{"compound": "monoclinic Cu2HfS4Tl2", "space_group": "No. 12", "method": "PET-MAD-S 1.6 (machine-learned potential)", "lowest optical-branch frequency at the BZ center (negative for an imaginary mode) [cm^-1]": 27.21}
{"compound": "Sr3Rh7P2", "space_group": "R-3m", "method": "r2SCAN meta-GGA", "shear elastic modulus [GPa]": 48.3, "elastic modulus [GPa]": 126, "ν": 0.30, "ρ_calc [g/cm^3]": 7.98, "bulk modulus [GPa]": 106, "Ranganathan–Ostoja-Starzewski anisotropy index": 0.39}
{"compound": "tetragonal ordered Si0.125Ge0.875", "space_group": "No. 115", "system": "-2% strain applied along the [110] axis", "method": "HSE06 hybrid DFT", "computed direct gap E_g,dir [eV]": 1.045, "energy relative to the unstrained structure [meV per atom]": 3.062, "tension-positive uniaxial stress [GPa]": -2.148}
{"compound": "SbOCl", "space_group": "P21/c", "method": "r2SCAN+rVV10 with the gap of HSE06, with independent particles", "193 nm k value of the film": 1.34, "n (film, λ = 193 nm)": 2.33}
{"compound": "tetragonal Hf2InW", "space_group": "No. 123", "method": "r2SCAN meta-GGA", "11 component of the elastic stiffness tensor in Voigt notation [GPa]": 228, "12 component of the elastic stiffness tensor in Voigt notation [GPa]": 109, "13 component of the elastic stiffness tensor in Voigt notation [GPa]": 106, "33 component of the elastic stiffness tensor in Voigt notation [GPa]": 171, "44 component of the elastic stiffness tensor in Voigt notation [GPa]": 81.0, "66 component of the elastic stiffness tensor in Voigt notation [GPa]": 88.2}
{"compound": "monoclinic Li3NpSe6Sn2", "space_group": "No. 12", "method": "r2SCAN meta-GGA", "modulus of the Np atomic spin moment with SO coupling [μ_B]": 2.91}
{"compound": "Zr2AgSi", "space_group": "P4/mmm", "system": "on the lattice of Zr2AgAl", "method": "DFT (PBEsol)", "ρ_0 × λ (∥ c) [10⁻¹⁶ Ω m²]": 27.82}
{"compound": "RhPaTe2", "space_group": "P21/m", "method": "r2SCAN+rVV10", "minimum Rh–Te interatomic distance [angstrom]": 2.67, "minimum Rh–Pa interatomic distance [angstrom]": 2.69}
{"compound": "grossular (Al2Ca3O12Si3)", "method": "rVV10", "mean atomic volume [Å3/atom]": 11, "experiment": "volume 10.37 Å³/atom (100 K, diffraction)"}
{"compound": "monoclinic GeMgO3", "space_group": "No. 11", "system": "external pressure of 1 GPa", "method": "HSE06+D3", "distance from oxygen to the furthest atom in its first coordination sphere [angstrom]": 1.774, "relative change in volume ΔV/V_0 [%]": -2.126}
{"compound": "tetragonal Ca4SSb2", "space_group": "No. 122", "system": "(001) biaxial strain, ε = +0.5%", "method": "HSE12s", "computed direct gap E_g,dir [eV]": 1.742}
{"compound": "trigonal Co3Pd9ScTi3", "space_group": "No. 164", "system": "(0001) slab", "method": "r2SCAN meta-GGA", "surface energy per unit area [J/m²]": 1.6}